At the r2SCAN+U level, LiY7Ni7CrF40 (P1, no. 1) shows a G of 33 GPa and a Young's modulus of 82 GPa.
At the r2SCAN+rVV10 level, Ag2BeSiTe4 (I-4, no. 82) shows a G of 20 GPa and a Young's modulus of 52 GPa.
At the DFT (r2SCAN) level, TiCoPt (I4mm) shows a G of 60 GPa and a Young's modulus of 163 GPa.
According to r2SCAN+rVV10, CoNi7Si8 (P-1, no. 2) has a G of 95 GPa and a Young's modulus of 243 GPa.
At the DFT (r2SCAN) level, AlHfN2 (P4/mmm, no. 123) shows a G of 146 GPa and a Young's modulus of 365 GPa.
At the DFT (r2SCAN) level, ZrMn2Ga4 (I4/mmm, no. 139) shows a G of 66.6 GPa, a Young's modulus of 163 GPa, a Poisson ratio of 0.22, a density of 7.34 g/cc, a hydrostatic bulk modulus of 96.8 GPa and an A_U of 0.39.
According to DFT (r2SCAN), CaIr2ZnSi (P4/nmm) has a G of 58.7 GPa, a Young's modulus of 156 GPa, a Poisson ratio of 0.33, a density of 10.1 g/cc, a hydrostatic bulk modulus of 151 GPa and an A_U of 0.20.
According to DFT (r2SCAN), osmium diboride (P6_3/mmc, no. 194) has a G of 199 GPa, a Young's modulus of 499 GPa, a Poisson ratio of 0.25, a density of 13 g/cc, a hydrostatic bulk modulus of 321 GPa and an A_U of 0.42. Experimentally, OsB2 (Pmmn) has a Young's modulus of 410 GPa (polycrystal, nanoindentation), a density of 12.828 g/cm³ (X-ray) and a bulk modulus of 365 GPa (X-ray diffraction under pressure).